{"compound": "rhombohedral CoPtF6", "space_group": "R-3", "system": "(10-10) plane strained biaxially by -0.8%", "method": "r2SCAN+rVV10", "largest spin moment on one atom [μB]": 2.698}
{"compound": "trigonal UV2O6", "space_group": "P-31m", "method": "r2SCAN", "largest spin moment on one atom [μB]": 1.158}
{"compound": "orthorhombic ferric arsenate", "space_group": "Pmn21", "method": "r2SCAN", "remark": "not the ground state", "largest spin moment on one atom [μB]": 4.156, "measured": "FeAsO4 (P21/c): ordered moment 4.01 μB (for Fe, 4.2 K, time-of-flight neutron powder diffraction)"}
{"compound": "monoclinic CaTiBr5", "space_group": "C2/c", "method": "vdW-DF2", "largest spin moment on one atom [μB]": 0.940}
{"compound": "monoclinic MoTlOCl4", "space_group": "C2", "system": "(100) plane strained biaxially by -1.5%", "method": "PBEsol+SOC", "largest spin moment on one atom [μB]": 0.764, "largest orbital moment on one atom, in size [μB]": 0.032}
{"compound": "PdNiF6", "space_group": "R-3", "method": "mBEEF", "largest spin moment on one atom [μB]": 1.698}
{"compound": "rhombohedral NiRhF6", "space_group": "R-3", "system": "at the lattice parameters of ZnRhF6", "method": "r2SCAN+rVV10", "largest spin moment on one atom [μB]": 1.804}
{"compound": "trigonal LiFeF6", "space_group": "P312", "method": "r2SCAN+SOC", "largest spin moment on one atom [μB]": 2.449, "largest orbital moment on one atom, in size [μB]": 0.003}